DFT results

According to r²SCAN, USi₂B₂ in I4/mmm, tetragonal has a density of 8.13 g/cm^3, an energy above the lowest-energy combination of other phases of 483 meV atom⁻¹, a cohesive energy of the solid of 5.36 eV atom⁻¹ and a N(E_F) of 0.48 per eV per atom. According to r²SCAN, KAuO₂ (potassium aurate) in Cmcm, orthorhombic has a density of 5.84 g/cm^3, an energy above the lowest-energy combination of other phases of 6 meV atom⁻¹ and a cohesive energy of the solid of 3.39 eV atom⁻¹. Experimentally, KAuO2 (Pmmm) has a density of 7.06 g/cm³ (X-ray powder diffraction). According to GGA-PBE, Ta₃Os₅ in I4/mmm, tetragonal has a computed electronic band gap of 0.0 eV. According to GGA-PBEsol, Mo₂RhCu in P4mm, tetragonal has a heat of formation of 0.1 eV atom⁻¹. At the PET-OMat-S+D3(BJ) (machine-learned potential) level, an atomically thin sheet of SnSSe in P6₃mc, hexagonal (2-layer slab) shows an energy of cleavage of 0.4 J/m2. At the GGA-PBE level, Li₃LaAs₂ in C2/m, monoclinic (spin-unpolarized) shows a heat of formation of -0.9 eV atom⁻¹. According to r²SCAN, RbCr3O6 in C2/m has a V/N of 12 A^3/atom. At the GGA-PBEsol level, 8H-silicon carbide (initial space group P63mc, form 1) shows a V/N of 10 A^3/atom. When it is measured, the volume is 10.34 Å³/atom (8-layer polytype, diffraction). According to r²SCAN+rVV10, BiCmBr₆ in P2₁/m, monoclinic has a density of 6.59 g/cm^3, an energy above the lowest-energy combination of other phases of 9 meV atom⁻¹ and a cohesive energy of the solid of 3.37 eV atom⁻¹. According to r²SCAN, Cs₂NaSb₃ in C2, monoclinic has a heat of formation of -0.5 eV atom⁻¹. At the r²SCAN level, Al2AsSb in P-4m2 shows an elastic stiffness constant C13 of 46.93 GPa, an elastic stiffness constant C33 of 99.39 GPa, an elastic stiffness constant C44 of 47.93 GPa, a Poisson's ratio (Voigt–Reuss–Hill average) of 0.255, a Vickers hardness (empirical model) of 5.710 GPa and a speed of sound (longitudinal, polycrystalline) of 5.366 km s⁻¹. According to r²SCAN+rVV10, Pb₂PoSe in R3̄m, rhombohedral has a V/N of 32 A^3/atom.